Computed values

V$_2$Ni$_6$Rh [C2/m] by r2SCAN meta-GGA => magnetic moment 0.0 μ_B/atom
C$_8$H$_8$N$_2$O$_4$ [P-1] by r2SCAN+rVV10 => splitting of the top two valence bands 0.07 eV
Ti6FeGa2 [P-62m] by r2SCAN+SOC => spin magnetization μ₀M 0.06 T
HfIrGe [Pnma], Ir 4f level, reference: iridium, in space group 225 by r2SCAN meta-GGA => binding energy below the Fermi energy 60.36 eV, chemical shift of the core level -0.44 eV, initial-state core-level shift -0.64 eV, final-state screening contribution to the chemical shift 0.20 eV
Pnma NaMgF3(001) on R-3m Sr3P2O8(01-12) by r2SCAN+rVV10 with HSE06 band edges => hole barrier from NaMgF$_3$ into Sr$_3$P$_2$O$_8$ -2.18 eV, electron barrier from Sr$_3$P$_2$O$_8$ into NaMgF$_3$ -0.108 eV
La3Re2O10 [C2/m] by r2SCAN meta-GGA => V/N 13 Å3/atom [experiment: volume = 13.31 Å³/atom (diffraction)]
La$_3$FeIn [P4mm] by r2SCAN meta-GGA => electronic density of states near the Fermi level (within about 0.2 eV) 0.837 states/eV per atom
Ba$_5$Pd$_2$ [C2/c] by r2SCAN meta-GGA => calculated density 4.97 g cm⁻³, decomposition energy (negative if stable) 32 meV atom⁻¹, cohesive energy of the solid 2.99 eV/atom, D(E$_F$) 0.64 per eV per atom
KCoTaS$_3$ [P2$_1$/m] by HSE06 hybrid DFT => calculated min. direct gap 0.91 eV
Ba$_2$Pd$_4$GeAs$_3$ [P-4m2] by r2SCAN meta-GGA => Ge 4p PDOS per atom integrated over occupied states 2.8, barycentre of the filled part of the Ge 4p band referenced to the Fermi energy -2.90 eV, As 4s PDOS per atom integrated over occupied states 1.7, barycentre of the filled part of the As 4s band referenced to the Fermi energy -11.08 eV, As 4p PDOS per atom integrated over occupied states 3.9, barycentre of the filled part of the As 4p band referenced to the Fermi energy -3.24 eV
Ba$_3$Sc$_2$Cr$_2$P$_2$O$_5$ [I4/mmm], double counting: following, bands: r2scan, kelvin: 600 by r2SCAN+DMFT at 600 K => magnetic-ion contribution to the states at the poorer edge of the DMFT gap (0 if there is no gap or a wide band sets it) 0.00 %
LuWN$_3$ [P2$_1$/m] by PET-MAD-S 1.6 (machine-learned potential) => minimum optical phonon frequency ω$_{min}$ at the Γ point (imaginary modes negative) 78.51 1/cm
HfCoZn2 [Pmmn] by r2SCAN meta-GGA => magnetic moment 0.0 μ_B/atom
LaInGe$_2$ [P4/mmm] by r2SCAN meta-GGA => closest In–Ge contact distance 3.17 angstrom, closest La–Ge contact distance 3.17 angstrom
LiSr6Cu2O9 [Immm] by r2SCAN+U => G 56 GPa, Young's modulus of elasticity 143 GPa
K$_5$SnSb$_3$ [P2$_1$/c] by r2SCAN+rVV10 => b-axis hole effective mass 0.40 mₑ, m$_h$ at 9° to the (100) plane normal 2.4 mₑ, hole band mass in a direction inclined at 9° to [001] 3.5 mₑ